Simulation summary

BiCuF6 (R-3) by r²SCAN+U → E_hull 33 meV/atom, ρ_calc 5.64 g/cm³, formation energy with SOC -1.997 eV per atom
ordered Hf0.875Ti0.125O2 (#1) by r2SCAN → E_hull 38 meV/atom, cohesion energy 7.65 eV per atom, ρ_calc 9.78 g/cm³, formation energy with SOC -3.700 eV per atom, E_coh with spin-orbit coupling 7.54 eV per atom
Ag3SeF (P21/c) by r2SCAN → E_hull 0.0 meV/atom, cohesion energy 2.98 eV per atom, ρ_calc 7.29 g/cm³
potassium uranate (#139) by r2SCAN → E_hull 0.0 meV/atom, cohesion energy 5.50 eV per atom, ρ_calc 5.08 g/cm³, formation energy with SOC -2.885 eV per atom; vs lab value: formation enthalpy = -1921 kJ/mol, or -2.845 eV/atom (298.15 K, National Bureau of Standards evaluation of thermochemical measurements)
C12H14Cl2 (#14) by r²SCAN+rVV10 → E_hull 140 meV/atom, cohesion energy 4.65 eV per atom, ρ_calc 1.49 g/cm³
Cu12VAs3S16 (#161) by r2SCAN → E_hull 22 meV/atom, cohesion energy 3.74 eV per atom, ρ_calc 4.45 g/cm³
CaMnSi (#129) by r²SCAN+rVV10 → E_hull 0.0 meV/atom, cohesion energy 4.03 eV per atom, ρ_calc 3.32 g/cm³
ZrTe6Cl6 (Pbcm) by r²SCAN+rVV10 → E_hull 0.0 meV/atom, cohesion energy 3.23 eV per atom, ρ_calc 4.50 g/cm³, formation energy with SOC -1.007 eV per atom
Cs2PbAt2Cl2 (#139) by r²SCAN+rVV10 → E_hull 0.0 meV/atom, ρ_calc 5.21 g/cm³, formation energy with SOC -1.500 eV per atom
C3H5N3S (P21/c) by r²SCAN+rVV10 → E_hull 193 meV/atom, cohesion energy 4.40 eV per atom, ρ_calc 1.47 g/cm³
Bi2Cu5B4O14 (#2) by r²SCAN+U → E_hull 13 meV/atom, ρ_calc 5.60 g/cm³, formation energy with SOC -1.654 eV per atom
KTlPb2Cl6 (#146) by r²SCAN+rVV10 → E_hull 56 meV/atom, cohesion energy 3.27 eV per atom, ρ_calc 4.51 g/cm³, formation energy with SOC -1.457 eV per atom